MgNi4O8 (space group R-3m) was studied in HSE06, where its calculated direct band gap equals 2.52 eV.

BiScSe3 (space group Pnma) was studied in r2SCAN+rVV10, where its calculated direct band gap equals 1.43 eV.

Within HSE06, In2Te3 (space group Cc) is found to have a calculated direct band gap of 1.31 eV. As measured, In2Te3 (F-43m) has a smallest direct gap of 1.14 eV (298 K).

Within HSE06, KCrP2Se3S4 (space group C2) is found to have a calculated direct band gap of 2.72 eV.

Within HSE06, Si2O3Cl2 (space group R-3) is found to have a calculated direct band gap of 7.32 eV.

Within r2SCAN+U, Sc7V9O24 (space group P1) is found to have a calculated direct band gap of 1.06 eV.

Rb2InI3F2 (space group P4/mmm) was studied in HSE06, where its calculated direct band gap equals 3.03 eV and its calculated band gap with SOC equals 2.70 eV.

BiInSe3 (space group R3m) was studied in GW (G0W0 from r2SCAN), where its calculated direct band gap equals 1.32 eV, its quasiparticle weight at the valence band maximum equals 0.76, its QP renormalization factor Z_CBM equals 0.79, its calculated band gap with SOC equals 0.74 eV and its calculated direct band gap with SOC equals 0.81 eV. In experiments on BiInSe3 (alloy, R-3m), the band gap is 0.85 eV (film, optical).